DFT results

[r2SCAN+U shifted to the HSE06 gap] Rb3BaMn2F9 (space group P-3m1, no. 164): index of refraction at 589 nm for light polarized perpendicular to the c-axis = 1.48, RI at 589 nm (along c) = 1.49
[HSE] Ta2MnPt9 (space group P4/mmm), on the lattice of Zr2MnPt9: electronic density of states near the Fermi level (within about 0.4 eV) = 0.187 states/eV per atom, spin polarization P close to the Fermi level = 2.13 %, maximum atom-resolved spin moment = 4.564 μ_B
[r2SCAN+U+rVV10] Cs3HgMn2Cl9 (space group R-3m, no. 166): m_h (∥ ab) = 4.0 m_e, c-axis hole effective mass = 11 m_e
[HSE] Ti2Cu3 (space group I4/mmm, no. 139): electronic density of states near the Fermi level (within about 0.2 eV) = 0.390 states/eV per atom, spin polarization P close to the Fermi level = -14.50 %
[r²SCAN] InN (space group F-43m), at 300 K: median MFP of heat-carrying phonons = 240 nm, median group velocity of heat-carrying phonons = 3.1 km/s, median τ_ph (heat carriers) = 61 ps
[r2SCAN+U] CaEuFeSbO6 (space group Pm, no. 6): avg. Bader charge (Ca) = 1.62 e, avg. Bader charge (Eu) = 1.87 e, avg. Bader charge (Fe) = 1.76 e, avg. Bader charge (Sb) = 3.03 e, avg. Bader charge (O) = -1.38 e
[r²SCAN] CaNb2O4 (space group Pbcm, no. 57): specific heat c_v at 298 K = 0.450 J/(g K)
[HSE] Sc3N2 (space group P-3m1), +1.5% biaxial strain in the (0001) plane: volume = 14.4 A^3/atom
[r2SCAN with HSE06 band edges] Ag2GaBO4 (space group I-4, no. 82), Be_B defect, chemical potentials set by the host's decomposition products (remark: further charges may be stable): formation energy for E_F in the middle of the band gap = 0.70 eV
[PET-OMat-S (machine-learned potential)] CdSnTe2 (space group P4/mmm, no. 123), cell parameters taken from PbSnTe2: isotropic shear modulus μ (Hill approximation) = 16.22 GPa, Hill-averaged Young's modulus = 39.86 GPa, elastic stiffness constant C11 = 44.91 GPa, elastic stiffness constant C12 = 14.99 GPa, elastic stiffness constant C13 = 13.11 GPa, elastic stiffness constant C33 = 48.24 GPa
[PET-OMat-S (machine-learned potential)] BeZnS2 (space group P-4m2, no. 115): elastic stiffness constant C44 = 58.33 GPa, polycrystalline Poisson's ratio ν (Hill average) = 0.261, polycrystalline longitudinal sound velocity = 6.480 km/s, S-wave velocity of the polycrystalline material = 3.687 km/s, θ_D^el = 472.7 K
[r2SCAN shifted to the HSE06 gap] Li2MgGeCl6 (space group R3, no. 146): direct absorption onset at α = 1 μm⁻¹ = 4.91 eV, theoretical absorption onset relative to the band gap = 0.03 eV, direct absorption onset at α = 10 μm⁻¹ = 5.00 eV, direct optical absorption coefficient α at λ = 589 nm = 0.00 per μm, ideal PCE at 0.5 μm absorber thickness (direct transitions only) = 0.0 %
[HSE] HfO2, Si migration by the interstitial mechanism, polar orthorhombic, charge 0 (remark: this method missed its lab check): migration energy along the [0 0 1] direction = 1.39 eV
[r²SCAN] Sc2Co5InSi2 (space group P4/mbm, no. 127): avg. Bader charge (Sc) = 1.60 e, avg. Bader charge (Co) = -0.70 e, avg. Bader charge (In) = 0.15 e, avg. Bader charge (Si) = 0.07 e
[r2SCAN+U] Ni5Te2O12 (space group C2, no. 5): electron band mass = 15.00 m_e
[r2SCAN+rVV10] OsBr4 (space group Pbca), (011) surface, ending in Br (out of OsBr3) over Br (out of OsBr3), OsBr2 (out of OsBr3), Br, OsBr2 (out of OsBr3) and Br: surface energy = 0.17 J/m²
[r2SCAN+rVV10] ordered PtSe0.5S1.5 (space group C2/m, no. 12), temperature: 300 K: median MFP of heat-carrying phonons = 220 nm, median group velocity of heat-carrying phonons = 2.8 km/s, median τ_ph (heat carriers) = 65 ps
[r²SCAN] Hf2ZrAl (space group P4/mmm): density of electronic states at ε_F = 0.77 per eV per atom
[r2SCAN+rVV10 with HSE06 band edges] CoSi (110)/GaP (110) contact (remark: this method failed a lab check: a barrier's change between two metals on one substrate): E_c − E_F at the interface = 1.18 eV, E_F − E_v at the interface = 1.04 eV
[r2SCAN+rVV10] C16H14CuIN2S3 (space group P-1, no. 2): conduction-band effective mass at 13° from [10−1] = 3.2 m_e, conduction-band effective mass at 19° from [1−11] = 4.4 m_e, conduction-band effective mass at 13° from [110] = 11 m_e
[r²SCAN] PdZrF6 (space group R-3), at 1.5 GPa: electronic density of states near the Fermi level (within about 0.2 eV) = 1.090 states/eV per atom
[r²SCAN] BiAuO2 (space group P21/m) (remark: without LO-TO splitting): maximum zone-center phonon frequency (no LO-TO splitting) = 611 cm⁻¹
[r²SCAN] TbFe6Sn6 (space group Cmcm, no. 63): mean Bader basin volume V_Bader of Tb = 16.9 Å³, mean Bader basin volume V_Bader of Fe = 13.7 Å³, mean Bader basin volume V_Bader of Sn = 21.4 Å³
[r2SCAN+rVV10 shifted to the HSE06 gap] CdAl2Br6Cl2 (space group P-3, no. 147): long-wavelength limit of the optical refractive index n_∞ = 1.78, ε_∞ = 3.18, refractive index at 589 nm = 1.82, zero-frequency electronic birefringence Δn(0) = 0.027, optical birefringence at 589 nm = 0.030, Abbe coefficient = 29
[r²SCAN] FeSi4As4 (space group P1, no. 1): powder d_eff = 20.7 pm/V, maximum SHG coefficient d for parallel pump and harmonic polarizations = 32.5 pm/V, Miller's ratio = 0.006 pm/V
[r²SCAN] YAM (Y4Al2O9): volume = 13.5 A^3/atom; vs lab value: volume = 13.60 Å³/atom (293 K, diffraction)
[PET-MAD-S 1.6 (machine-learned potential)] Ru2Mo3N5 (space group P-6m2, no. 187): lowest optical-branch frequency at the BZ center (negative for an imaginary mode) = -146.8 cm⁻¹
[HSE] In3N2P (space group P1, no. 1), neutral N_i defect, 24-atom supercell (remark: doubtful: the moment doesn't fit the electron count, so bands are partly filled on this k-mesh): theoretical occupied-unoccupied gap = 0.000 eV, cell spin magnetic moment = 1.25 μ_B, maximum atom-resolved spin moment = 0.312 μ_B
[r²SCAN] HfRuPtAl (space group I-4m2, no. 119) (remark: metallic, and in good metals electrons carry most of the heat): Pugh's ratio B/G = 2.19, longitudinal sound velocity = 5.07 km/s, shear wave velocity = 2.70 km/s, v_m = 3.02 km/s, Debye temperature θ_D = 359 K, minimum lattice contribution to the thermal conductivity = 0.93 W/(m·K)
[r2SCAN+rVV10 with HSE06 band edges] MgCdTe2 (space group Pmn21), Cd vacancy, in the growth that favours it most: formation energy at the VBM for charge state +2 = 1.50 eV, formation energy at the VBM for charge state 0 = 2.29 eV, formation energy at the VBM for charge state -1 = 2.48 eV, formation energy at the VBM for charge state -2 = 3.61 eV
[GGA-PBEsol] TiLi2 (space group P6/mmm): volume = 16.3 A^3/atom
[r2SCAN+D3] α-KNO3 (space group Pnma, no. 62): lattice parameter along the a axis = 6.130 angstrom, unit-cell parameter b = 5.398 angstrom, unit-cell parameter c = 9.147 angstrom; vs lab value: a = 5.41 Å (oP20, on the paper's own axes)